AuMg6Pt2 (space group P-3m1)
functional: r2SCAN
average volume per atom: 18.0 A^3/atom

N5Nb4 (space group I4/m), (001) biaxial strain, ε = -0.8%
functional: PET-MAD-S 1.6 (machine-learned potential)
average volume per atom: 11.1 A^3/atom
experiment: unstrained N5Nb4 (I4/m): volume = 11.28 Å³/atom (diffraction)